Within r2SCAN + spin-orbit coupling, Ni$_9$InAl$_2$ (space group P4/mmm) is found to have a spin magnetisation of 0.23 T.
Within r2SCAN + spin-orbit coupling, MnCoGa$_2$ (space group P4/mmm) is found to have a spin magnetisation of 0.59 T. Measurements on MnCoGa2 (Fm-3m) find a saturation moment per atom of 0.335 μB (5 K, magnetometry).